Calculated properties

crystal	symmetry	case	lab value	method	result
Re₃N	P6̄m2	-	a = 2.811, c = 7.154 Å	DFT-PBEsol	density 19.66 g cm⁻³; average distance from each atom to its closest neighbor 2.280 angstrom; unit cell dimension a 2.803 angstrom; c 7.107 angstrom; mean distance between the Re site and its first-shell neighbors 2.545 angstrom
BaAg₂TiS₄	I222	(010) facet, terminated by 2 S over BaAg₂Ti, from the bulk band edges	-	DFT-r2SCAN	E_vac − E_CBM 4.6 eV
Ta2HfS2Se4	P3m1	-	-	r²SCAN+rVV10	cell volume per atom 23 A^3/atom
Mn₂Os(CN)₆	P3̄1m	-	-	DFT-r2SCAN	maximum phonon frequency 2152 cm⁻¹; mean vibrational frequency 555 cm⁻¹; Debye temperature from the mean phonon frequency 1065 K; maximum phonon gap 1422 cm⁻¹; ZPE 103.2 meV per atom; cv at 298 K 0.566 J g⁻¹ K⁻¹